Within DFT-r2SCAN, Br4 Cu2 Zn1 (P-42m) (at 1.5 GPa) is found to have a wavenumber of the lowest-lying optical phonon at the Brillouin zone centre (negative if imaginary) of 44.34 cm-1. Within DFT-HSE06, Mg2Zn2S3Te (R3m) (-0.75% biaxial strain in the (0001) plane) is found to have a wavenumber of the lowest-lying optical phonon at the Brillouin zone centre (negative if imaginary) of 34.15 cm-1. Within DFT-PBEsol, M-type LuTaO$_4$ (C2/c) (-1.6% biaxial strain in the (001) plane) is found to have a wavenumber of the lowest-lying optical phonon at the Brillouin zone centre (negative if imaginary) of 110.1 cm-1, a mean clamped-ion dielectric constant of 4.873 and a directionally averaged long-wavelength refractive index of 2.208. Experimentally, unstrained LuTaO4 (M'-type fergusonite, P2/a, P2/c) has an electronic permittivity of 4.18 (ceramic, 300 K, infrared reflectivity fit). Within DFT-r2SCAN, Ca1 O4 Ru1 (I4$_1$/a) (+0.5% biaxial strain in the (001) plane) is found to have a wavenumber of the lowest-lying optical phonon at the Brillouin zone centre (negative if imaginary) of 70.97 cm-1. In1 Li1 Ni1 Rh1 (F-43m) was studied in DFT-HSE06, where its wavenumber of the lowest-lying optical phonon at the Brillouin zone centre (negative if imaginary) equals 166.9 cm-1. In2AlGaSe4 (P1) was studied in DFT-PBEsol, where its wavenumber of the lowest-lying optical phonon at the Brillouin zone centre (negative if imaginary) equals 10.86 cm-1. Within DFT-HSE06, Al2InP3 (P6322) (-3.6% biaxial strain in the (10-10) plane, other dimensions held) (remark: doubtful) is found to have a wavenumber of the lowest-lying optical phonon at the Brillouin zone centre (negative if imaginary) of 30.12 cm-1. Within PET-MAD-S 1.6 (machine-learned potential), Ag1 Ba1 Ga2 Zn1 (I-4m2) is found to have a wavenumber of the lowest-lying optical phonon at the Brillouin zone centre (negative if imaginary) of 53.95 cm-1. Cl4 K2 O2 Ru1 (I4/mmm) was studied in r²SCAN+D3(BJ), where its wavenumber of the lowest-lying optical phonon at the Brillouin zone centre (negative if imaginary) equals -131.4 cm-1, its mean clamped-ion dielectric constant equals 3.172 and its directionally averaged long-wavelength refractive index equals 1.781. Within DFT-r2SCAN, Nb1 O4 Sr2 (I4/mmm) is found to have a wavenumber of the lowest-lying optical phonon at the Brillouin zone centre (negative if imaginary) of 93.62 cm-1. Mo1 Ni2 (P6/mmm) was studied in MACE-MPA-0 (machine-learned potential), where its wavenumber of the lowest-lying optical phonon at the Brillouin zone centre (negative if imaginary) equals 109.9 cm-1. Within PET-OMat-S+D3(BJ) (machine-learned potential), Br1 Cl5 Cs2 Si1 (I4mm) is found to have a wavenumber of the lowest-lying optical phonon at the Brillouin zone centre (negative if imaginary) of 50.65 cm-1. As1 Ni5 Si1 (P4/mmm) was studied in HSE03, where its wavenumber of the lowest-lying optical phonon at the Brillouin zone centre (negative if imaginary) equals 141.5 cm-1. C1 Ge3 Pb4 (P-4m2) (+3% biaxial strain in the (001) plane, other dimensions held) was studied in DFT-r2SCAN, where its wavenumber of the lowest-lying optical phonon at the Brillouin zone centre (negative if imaginary) equals 31.42 cm-1. Within N12, Al1 Hf1 Si1 (P3$_2$12) is found to have a wavenumber of the lowest-lying optical phonon at the Brillouin zone centre (negative if imaginary) of 75.36 cm-1. Within DFT-PBEsol, Si2 Ti1 V1 (Immm) is found to have a wavenumber of the lowest-lying optical phonon at the Brillouin zone centre (negative if imaginary) of 82.54 cm-1. Within DFT (LDA), SiGeCl4 (Pmn21) is found to have a wavenumber of the lowest-lying optical phonon at the Brillouin zone centre (negative if imaginary) of 21.00 cm-1. Within DFT-HSE06, Cd2 Nb1 Rh3 (P4/mmm) is found to have a wavenumber of the lowest-lying optical phonon at the Brillouin zone centre (negative if imaginary) of 88.53 cm-1. Mg1 O6 Ta2 (Imm2) was studied in MACE-MPA-0 (machine-learned potential), where its wavenumber of the lowest-lying optical phonon at the Brillouin zone centre (negative if imaginary) equals 68.62 cm-1. Ba2 I2 Mg1 Se2 (I4/mmm) (on the lattice of Ba2MgS2I2) was studied in DFT-PBEsol, where its wavenumber of the lowest-lying optical phonon at the Brillouin zone centre (negative if imaginary) equals 53.64 cm-1, its mean clamped-ion dielectric constant equals 5.442, its directionally averaged long-wavelength refractive index equals 2.333 and its signed birefringence (n$_ε$ − n$_ω$) equals 0.002. Within DFT-r2SCAN, MgLuAlO4 (Imma) (+1% uniaxial strain along [010]) is found to have a wavenumber of the lowest-lying optical phonon at the Brillouin zone centre (negative if imaginary) of 73.80 cm-1, a mean clamped-ion dielectric constant of 3.343 and a directionally averaged long-wavelength refractive index of 1.828. Pd4 S1 (P-42$_1$c) (+1.2% uniaxial strain along [100]) was studied in PET-OMat-S (machine-learned potential), where its wavenumber of the lowest-lying optical phonon at the Brillouin zone centre (negative if imaginary) equals 44.76 cm-1. ordered PtSe$_{0.5}$S$_{0.5}$ (Fmmm) (-2.25% uniaxial strain along [100]) was studied in PET-OMAD-S (machine-learned potential), where its wavenumber of the lowest-lying optical phonon at the Brillouin zone centre (negative if imaginary) equals 50.36 cm-1. ScHfP2 (R-3m) was studied in DFT-PBEsol, where its wavenumber of the lowest-lying optical phonon at the Brillouin zone centre (negative if imaginary) equals 160.4 cm-1. Al1 In6 N7 (R3m) was studied in DFT-r2SCAN, where its wavenumber of the lowest-lying optical phonon at the Brillouin zone centre (negative if imaginary) equals 41.89 cm-1, its average lattice thermal conductivity at 300 K equals 47.45 W/(m K), its phonon thermal conductivity perpendicular to the c-axis at 300 K equals 53.87 W/(m K), its c-axis component of the lattice thermal conductivity tensor at 300 K equals 34.60 W/(m K) and its average κ$_L$ at 300 K (isotopically pure) equals 47.78 W/(m K). Within DFT-PBEsol, WZnAl2 (I-4m2) (at 15 GPa) is found to have a wavenumber of the lowest-lying optical phonon at the Brillouin zone centre (negative if imaginary) of 157.0 cm-1. Ge4 Ta1 V1 (C2/m) was studied in DFT-HSE06, where its wavenumber of the lowest-lying optical phonon at the Brillouin zone centre (negative if imaginary) equals 133.9 cm-1. Ag3 Mo2 Rh3 (Amm2) was studied in DFT-PBEsol, where its wavenumber of the lowest-lying optical phonon at the Brillouin zone centre (negative if imaginary) equals 63.41 cm-1, its λ$_e$-ph equals 0.555 and its conduction-electron mean free path at 300 K equals 2.552 nm. Within DFT-PBEsol, Ba1 F6 Sn1 (Cmme) is found to have a wavenumber of the lowest-lying optical phonon at the Brillouin zone centre (negative if imaginary) of 14.94 cm-1. Ba1 Hg1 S2 (R-3m) was studied in DFT-r2SCAN, where its wavenumber of the lowest-lying optical phonon at the Brillouin zone centre (negative if imaginary) equals 58.33 cm-1. Within DFT-r2SCAN, Cl3 Mn1 Na1 (R-3) (+3% biaxial strain in the (11-20) plane) is found to have a wavenumber of the lowest-lying optical phonon at the Brillouin zone centre (negative if imaginary) of 84.96 cm-1. Pd2 Pt1 V1 (P4/mmm) (-2.4% biaxial strain in the (100) plane) was studied in SevenNet-l3i5 (machine-learned potential), where its wavenumber of the lowest-lying optical phonon at the Brillouin zone centre (negative if imaginary) equals 60.75 cm-1.